DFT results

compound & symmetry & system & lab value & method & remark & result \\
\hline
Dy$_2$W$_3$O$_{12}$ & #15 & - & density 7690 kg/m³, formation enthalpy -4636 kJ/mol, or -2.826 eV/atom (298 K) & r²SCAN & 4f levels left out & ΔE$_{hull}$ 0.0 meV per atom; calculated density 7.78 g/cc; ΔH$_f$ (incl. SOC) -2.860 eV/atom \\
C & #227 & interstitial C (C$_\text{i}$) & - & HSE06 & shallow levels aren't counted & max. stable charge state 1 e; q$_{min}$ (most negative stable charge) -2 e \\
MgNiO$_3$ & #148 & - & - & r2SCAN+U & - & minimum nickel–oxygen bond distance d$_{min}$ 1.86 Å; minimum magnesium–oxygen bond distance d$_{min}$ 1.99 Å \\
C10H10Li2O8S2 & P21/c & - & - & r2SCAN+rVV10 & - & stiffness coefficient c$_{46}$ 3.3 GPa \\
NbRuCo$_4$ & #216 & Ta substitutional on Nb (TaNb), 1 in 4 & - & PET-OMat-S (machine-learned potential) & - & substitution energy E$_{sub}$ -0.3 eV \\
Th4P3N2 & C2/m & - & - & r²SCAN & - & average interband ε₂ between 800 and 2500 nm 5.6 \\
ZrP$_4$O$_{12}$ & #60 & - & - & r²SCAN & - & magnetization M 0.0 μB/atom \\
Ti$_3$Mn$_4$Al & #123 & - & - & r²SCAN & - & titanium 3d density of states at the Fermi energy per eV per titanium atom 0.80; manganese 3d density of states at the Fermi energy per eV per manganese atom 0.77; aluminum 3p density of states at the Fermi energy per eV per aluminum atom 0.25 \\
Zr2Fe3Co & P63/mmc & - & - & MACE-MPA-0 (machine-learned potential) & - & bulk modulus B 147 GPa \\
Ba$_2$SrO$_3$ & #71 & - & - & r2SCAN+rVV10 & - & magnetization M 0.0 μB/atom \\
PtTeSe$_4$ & #12 & vacancy on the Te sublattice (VTe), in the growth that favours it most & - & r2SCAN+rVV10 with HSE06 band edges & further charges may be stable & formation energy E$_f$ of the defect with charge 0 for a Fermi level at the top of the valence band 1.24 eV; formation energy E$_f$ of the defect with charge -1 for a Fermi level at the top of the valence band 1.29 eV; formation energy E$_f$ of the defect with charge -2 for a Fermi level at the top of the valence band 1.63 eV; formation energy E$_f$ of the defect with charge -3 for a Fermi level at the top of the valence band 2.47 eV; formation energy E$_f$ of the defect with charge -4 for a Fermi level at the top of the valence band 2.92 eV \\
CsFe(HPO4)F2 & C2221 & - & - & r2SCAN+U and HSE06 & - & maximum longitudinal piezoelectric modulus e 0.01 C m⁻²; maximum longitudinal piezoelectric strain coefficient 0.1 pC/N; magnitude of the hydrostatic piezoelectric strain constant 0.0 pC/N; max. longitudinal piezo voltage constant g 0.8 mV m/N; highest electromechanical coupling constant K² (thickness mode) 0.0 %; maximum TSM electromechanical coupling k² 0.1 % \\
Sr$_2$NdTaO$_6$ & #14 & Ti substitutional on Ta (TiTa) & - & r2SCAN with HSE06 band edges & further charges may be stable & unpaired electron count at charge +1 0.00; unpaired electron count at charge 0 1; unpaired electron count at charge -1 0.00; unpaired electron count at charge -2 1 \\
BiGaTe & #8 & I substitutional on Te (ITe), site 2a at 0.25 0 0.68, in the growth that favours it most & - & r2SCAN+rVV10 with HSE06 band edges & further charges may be stable & formation energy E$_f$ of the defect with charge +1 for a Fermi level at the top of the valence band 0.08 eV \\
GaTeI & #31 & - & - & r2SCAN+rVV10 shifted to the HSE06 gap & - & long-wavelength refractive index 2.58; ε$_∞$ 6.65; optical constant n at 589 nm 2.85; long-wavelength birefringence 0.062; birefringence at 589 nm 0.143; optical absorption edge at 1 μm⁻¹ (direct transitions only) 2.59 eV \\
Ca2CuO3 & Immm & - & ordered moment 0.09 μB (quasi one-dimensional corner-sharing Cu-O chain structure, single crystal, for Cu, zero-field muon spin relaxation) & r²SCAN & - & maximum local magnetic moment 0.48 Bohr magnetons; magnetization 0.00 T; ferromagnetic stabilization energy relative to the lowest competing magnetic order -84.5 meV per magnetic atom \\